First-principles data

InRh4Ti3 in R-3m by r2SCAN => interband imaginary permittivity ε″ at 3 eV 25, interband imaginary permittivity ε″ at 5 eV 11
Li2MoO3(TeO3) in P21/c by r2SCAN+rVV10 => average volume per atom 11.9 Å³/atom; vs lab value: volume 12.17 Å³/atom (293 K, diffraction)
GaSiTe in R-3m, at 600 kelvin by r2SCAN+rVV10 => κ_lat (a axis) 15 W/m-K, κL,b 15 W/m-K, lattice thermal conductivity κl in the c direction 1.1 W/m-K
As2OS2 in P-1 by r2SCAN+rVV10 => stiffness matrix element C45 -8.5 GPa, stiffness matrix element C46 3.2 GPa, stiffness matrix element C56 -3.3 GPa